DFT results

Calculations on NbC [P-6m2] with r²SCAN yield a volume of 11.6 Å³/atom. Measurements on NbC (Fm-3m) find a volume of 11.16 Å³/atom (diffraction). Calculations on ScSCl [Pmmn] with r2SCAN+rVV10 yield a mean electron mass of 1.59 m_e. With r2SCAN+rVV10, we obtain for monoclinic La2C2I [C2/c] a density of 6.00 g/cm³, an energy above competing phases of -99 meV/atom, a cohesive energy of 5.99 eV/atom and a states at Fermi level of 0.39 per eV per atom. Calculations on CaSr2Bi2 [P-3m1] with GGA-PBEsol (remark: without LO-TO splitting) yield a top optical phonon of 134 cm-1. With r²SCAN, we obtain for K2Pt2B [I4cm] a volume of 30.4 Å³/atom. With PBEsol+DMFT at 600 K with a fixed double counting, paramagnetic, we obtain for orthorhombic TiMnP [Pnma] (double counting: fixed, kelvin: 600) a paramagnet's gap by DMFT of 0.0 eV, a paramagnet's largest lasting local moment along one axis by DMFT of 1.5 μB and a largest instantaneous local moment along one axis by DMFT of 2.39 μB. Calculations on tetragonal Mg2Ru2Ge [I4/mmm] with r²SCAN yield a width of the hyperbolic range of photon energy of 0.00 eV, a chroma C* of 3, a lightness L* of 74, a redness a* of 1, a yellowness b* of 3 and a least plasma energy over polarisations of 2.93 eV. Calculations on BaSrAl2O5 [P4/mmm] with r²SCAN yield a density of 5.30 g/cm³, an energy above competing phases of 142 meV/atom and a cohesive energy of 5.91 eV/atom.